* tetragonal MnAg$_2$AuS$_4$ (space group I$\bar{4}$2m, no. 121), +1% equibiaxial strain in (001): r2SCAN+rVV10 atomic volume 21 Å3/atom
* cubic Cs$_4$PaU$_3$O$_{12}$ (space group Im$\bar{3}$m, no. 229): r2SCAN+U atomic volume 17 Å3/atom
* Ag₂Br₆U (space group R-3): r2SCAN+U atomic volume 32 Å3/atom
* monoclinic Au$_3$Ag$_2$In$_2$ (space group C2/m, no. 12): DFT (PBEsol) atomic volume 19 Å3/atom
* Ga3AlSb4 (space group P-43m): r2SCAN+rVV10 atomic volume 29 Å3/atom
* monoclinic Fr$_4$P$_2$S$_6$ (space group C2/m, no. 12): r2SCAN+rVV10 atomic volume 38 Å3/atom
* trigonal Mg$_3$Hg$_3$S$_2$Te$_4$ (space group P3m1, no. 156): DFT (PBEsol) atomic volume 30 Å3/atom
* C13H14AgBF4N2S2 (space group P-1): r2SCAN+rVV10 atomic volume 10 Å3/atom
* tetragonal Y$_2$CuZnAs$_2$O$_2$ (space group P$\bar{4}$m2, no. 115), +2.4% equibiaxial strain in (110): r2SCAN meta-GGA atomic volume 17 Å3/atom
* orthorhombic RbNbSe$_3$ (space group Cmc2$_1$, no. 36), -1% equibiaxial strain in (001): DFT (PBEsol) atomic volume 27 Å3/atom
* monoclinic Ta$_3$WB$_4$ (space group Cm, no. 8), ordered variant in Imm2: r2SCAN meta-GGA atomic volume 11 Å3/atom
* trigonal YAg$_8$In$_3$ (space group P3m1, no. 156): r2SCAN meta-GGA atomic volume 20 Å3/atom
* tetragonal Y$_6$Cu$_2$ZnAg$_3$ (space group I4mm, no. 107): r2SCAN+D3(BJ) atomic volume 22 Å3/atom
* trigonal V$_2$CrRuN$_4$ (space group P3m1, no. 156), under uniaxial strain of -3.6% in the [1$\bar{1}$00] direction: PET-OMAD-S (machine-learned potential) atomic volume 8 Å3/atom
* NiB2O4 (space group C2/c): r2SCAN+U atomic volume 8 Å3/atom
* triclinic Na$_2$Ca$_6$Mn$_8$Si$_{15}$H$_3$O$_{42}$(BO$_3$) (space group P1, no. 1): r2SCAN+U atomic volume 12 Å3/atom
* orthorhombic AsF$_3$ (space group Pnma, no. 62): r2SCAN+rVV10 atomic volume 15 Å3/atom
* monoclinic CsSr$_4$YAs$_4$ (space group P2$_1$/m, no. 11): r2SCAN meta-GGA atomic volume 37 Å3/atom
* hexagonal Ti$_3$Co (space group P6$_3$/mmc, no. 194): HSE12s (remark: doubtful: it relaxed to a cell whose proportions differ from the given one's by over 8%) atomic volume 15 Å3/atom
* BaPdPtAl2 (space group P4/nmm): r2SCAN meta-GGA atomic volume 21 Å3/atom
* NiAs-type TiS: DFT-LDA atomic volume 14 Å3/atom; vs experiment: volume = 15.18 Å³/atom (diffraction)
* triclinic Cs$_8$PbSn$_3$Te$_{12}$ (space group P1, no. 1): HSE06+D3 atomic volume 44 Å3/atom
* β-KrF$_2$, under 4 GPa pressure: rVV10 atomic volume 17 Å3/atom
* MoCr2Pt9 (space group P4/mmm): r2SCAN meta-GGA atomic volume 15 Å3/atom